formula, space group, system, expt., theory, remark, result
triclinic NaCm(SeO4)2, "P-1, triclinic", -, -, r2SCAN, -, average Bader charge of Na 0.91 e; mean net Bader charge per curium atom 2.29 e; average Bader charge of Se 2.98 e; average Bader charge of O -1.15 e
orthorhombic KLiWO4·H2O, "Pbca, orthorhombic", -, -, r2SCAN, -, magnitude of C_Q(Li) 0.054 MHz; highest Li NQR frequency 0.028 MHz; tungsten electric field gradient (V_zz) -4.54 ×10²¹ V/m²; (V_xx − V_yy)/V_zz at the W site 0.75
orthorhombic CuSe2(010)/monoclinic Cu2GeS3(010), -, -, -, r2SCAN+rVV10, -, shortest interatomic distance across the interface 2.41 Å; interface dipole potential 0.0661 eV
orthorhombic ZrNi5Si2, "Immm, orthorhombic", -, -, r2SCAN, -, second-order elastic constant C11 254 GPa; second-order elastic constant C12 135 GPa; second-order elastic constant C13 170 GPa; second-order elastic constant C22 366 GPa; second-order elastic constant C23 116 GPa; second-order elastic constant C33 301 GPa
rhombohedral AgTaCl6, "R-3, rhombohedral", ε_biax = +0.75% in the (0001) plane, -, PBEsol, without LO-TO splitting, highest-frequency Γ mode without LO–TO splitting 372 cm-1
Hf3Ti2SnB8, P-6m2, -, -, r2SCAN, -, cell volume per atom 10.9 Å³/atom
RhInBi, F-43m, "(110) surface, 6.8 Å film", -, PBEsol, -, WF 4.34 eV
hexagonal Sc3ZnAl3Ge2, "P-62m, hexagonal", -, -, r2SCAN, -, Im ε_inter at ħω = 0.5 eV 24; Im ε_inter at ħω = 0.75 eV 29; Im ε_inter at ħω = 1 eV 27; Im ε_inter at ħω = 1.25 eV 30; Im ε_inter at ħω = 1.5 eV 25; Im ε_inter at ħω = 2 eV 31
tetragonal ZrMn2Pt9, "P4/mmm, tetragonal", -, -, r2SCAN, -, Zr 4d projected DOS at the Fermi level (states/eV per Zr atom) 0.34; Mn 3d projected DOS at the Fermi level (states/eV per Mn atom) 0.23; Pt 5d projected DOS at the Fermi level (states/eV per Pt atom) 0.76
tetragonal BaLaAu4, "I-4m2, tetragonal", -, -, PBEsol, -, enthalpy of formation -0.65 eV atom⁻¹
Cu4MnSi2S7, C2, at 600 K, -, r2SCAN, -, median free path ℓ of the phonons that carry heat 70 nm; median group velocity v_g of the heat carriers 3.0 km/s; median τ_ph (heat carriers) 19 ps
tetragonal Sr2Pd4CuSi3, "P-4m2, tetragonal", -, -, r2SCAN, -, average Bader charge of Sr 1.40 e; average Bader charge of Pd -0.86 e; average Bader charge of Cu 0.02 e; average Bader charge of Si 0.21 e
Mg2PdIn, P4/mmm, -, -, r2SCAN, -, L* 91; a* (CIELAB colour) 0.00; CIE b* 8; metric chroma C*_ab 8
orthorhombic La2Ni3Ge5, "Ibam, orthorhombic", -, -, r2SCAN, -, 450 nm reflectance 47 %; 550 nm reflectance 50 %; 633 nm reflectance 51 %; 650 nm reflectance 51 %
Au3P11, Cm, -, -, r2SCAN, -, second-order elastic constant C44 50.3 GPa; second-order elastic constant C55 39.2 GPa; second-order elastic constant C66 35.0 GPa; second-order elastic constant C15 14.0 GPa; second-order elastic constant C25 -0.3 GPa; second-order elastic constant C35 -0.1 GPa
monoclinic HgCd2BeTe4, "Pc, monoclinic", -, -, r2SCAN+rVV10, -, density ρ 6.32 g/cc; energy above the lowest-energy combination of other phases 16 meV per atom; cohesive energy E_c 2.56 eV atom⁻¹
C8H6Br4, P-1, -, -, r2SCAN+rVV10, -, B/G ratio 2.13; P-wave velocity V_P 2.61 km/s; v_t 1.40 km/s; Debye sound velocity v_D 1.57 km/s; Debye temperature 193 K; κ_min 0.51 W/m-K
film of Hf2Si on Ga2AsP(110), -, -, -, r2SCAN, -, specific interface energy γ_i 0.75 J/m²
Sc3IrCu2Al3, P-62m, -, -, r2SCAN, -, Fermi-level density of states g(E_F) in the presence of SOC 0.75 per eV per atom; spin-orbit-corrected cohesive energy E_coh 4.75 eV atom⁻¹
monoclinic MoTe2(001)/cubic HfO2(111), -, -, -, r2SCAN+rVV10, this method failed a lab check: work of separation, work of separation 0.45 J/m²
β-Sn, -, uniaxially strained by -1.2% along [100], unstrained Sn (I41/amd): electron–phonon coupling constant 0.72 (inversion of superconducting tunnelling spectra), r2SCAN, -, lowest zone-centre optic mode frequency (negative when imaginary) 47.17 cm-1; total EPC strength λ 0.793; electron mean free path λ (300 K) 8.649 nm
tetragonal GeNb2SiSb2, "P-4m2, tetragonal", -, -, r2SCAN, -, enthalpy of formation -0.41 eV atom⁻¹
Sr3Y2BiCu3FeO12, Amm2, -, -, r2SCAN+U shifted to the HSE06 gap, -, refractive index n (λ → ∞) 2.23; ε_inf 4.99; index of refraction at 589 nm 2.37; long-wavelength birefringence 0.298; double refraction for 589 nm light 0.410; direct absorption onset at α = 1 μm⁻¹ 3.03 eV
trigonal SrHfV2O8, "P-3m1, trigonal", -, -, r2SCAN, -, lowest zone-centre optic mode frequency (negative when imaginary) -49.98 cm-1; average high-frequency dielectric constant 3.679; mean long-wavelength refractive index 1.918; refractive index difference n_e − n_o -0.082